First-principles data

| formula | space group | system | functional | computed band gap [eV] | experiment |
|---|---|---|---|---|---|
| NaOsO3 | Pnma | - | BLYP | 0.1 | band gap = 0.1 eV (extrapolated to 0 K, by optical conductivity) |
| orthorhombic CoMoB | No. 62 | - | DFT-r2SCAN | 0.0 | - |
| rhombohedral CdThNAs | No. 166 | [11-20] axis strained uniaxially by +0.75% | DFT-HSE06 | 1.1 | - |
| MgHf4Zn | P4/mmm | - | DFT (LDA) | 0.0 | - |
| rhombohedral NiSr4S6 | No. 167 | - | DFT (LDA) | 0.3 | - |
| Li2HfCl6 | R-3 | - | HSE06+D3 | 5.6 | - |
| cubic H8N2ClF | No. 216 | at 5 GPa | DD-PBE0 | 9.7 | - |
| La2Zn3P4 | P63/mmc | - | r2SCAN+rVV10 | 0.1 | - |
| In2ZrS4 | Imma | - | DFT-r2SCAN | 0.0 | - |
| InGa3Bi | C2/m | - | DFT-r2SCAN | 0.0 | - |
| tetragonal ordered K0.5Rb0.5AgSe | No. 99 | - | DD-PBE0 | 1.6 | - |
| orthorhombic ordered InGaSn0.5Ge0.5Se3 | No. 38 | (001)-plane biaxial strain: +0.75% | DFT-HSE06 | 0.0 | - |
| rhombohedral AlScAc2O6 | No. 148 | - | DFT-HSE06 | 5.8 | - |
| tetragonal ordered Cs0.5Rb0.5InTe2 | No. 82 | - | HSE06+D3 | 1.8 | - |
| trigonal W2HgS4 | No. 164 | - | DFT-HSE06 | 0.3 | - |
| monoclinic CrSrO4 | - | using the r²SCAN-relaxed structure | DD-r2SCANH with spin-orbit coupling | 5.7 | band gap = 2.44 eV |
| monoclinic FeNiY2O6 | No. 14 | - | DFT-HSE06 | 0.0 | - |
| tetragonal Al6Ca2O11 | No. 136 | - | DFT-HSE06 | 6.5 | - |
| orthorhombic GaNi9Ca2 | No. 65 | - | DFT-r2SCAN | 0.0 | - |
| tetragonal Ga4Cd3PtSr2 | No. 115 | - | DFT-HSE06 | 0.0 | - |
| WZ InP | - | applied [11-20]–[0001] shear of +4.5% | r2SCAN+D3(BJ) | 1.1 | InP (P63mc): band gap = 1.42 eV (nanostructure, 300 K, photoluminescence) |
| tetragonal ThCe2O6 | No. 139 | - | DFT-r2SCAN | 2.1 | - |
| monoclinic Zr2Sc2O7 | No. 12 | - | GW (G0W0@r2SCAN) | 6.6 | - |
| rhombohedral FeNb | No. 166 | - | DFT-r2SCAN | 0.0 | - |
| tetragonal HfO2 | No. 137 | (001)-plane biaxial strain: -2.4% | BEEF-vdW | 4.9 | unstrained HfO2 (phase not stated): band gap = 5.9 eV |
| tetragonal PaLuO4 | No. 123 | - | DFT-HSE06 | 4.0 | - |
| Sr2Pd6Ge | P-3m1 | - | DFT-r2SCAN | 0.0 | - |
| monoclinic RbAc2NpO8 | No. 10 | - | DFT-r2SCAN | 0.7 | - |
| B3 BeSe | - | - | DD-r2SCANH | 4.0 | band gap = 4.2 eV |
| tetragonal MnPt4Fe5 | No. 123 | - | DFT-HSE06 | 0.0 | - |
| CuGa2AsS2 | I-4m2 | - | DFT-HSE06 | 1.1 | - |
| orthorhombic Li2SiO3 | No. 36 | - | mTASK | 8.7 | - |